First-principles data

[PBE0] α-quartz SiO2 (P3221): computed least direct gap = 8.78 eV, density = 2.54 g/cm³ [measured: density 2.65 g/cm³ (α-quartz (low quartz)); SiO2 (P42/mnm): optical gap 8.75 eV (single crystal, 290 K, optical absorption threshold)]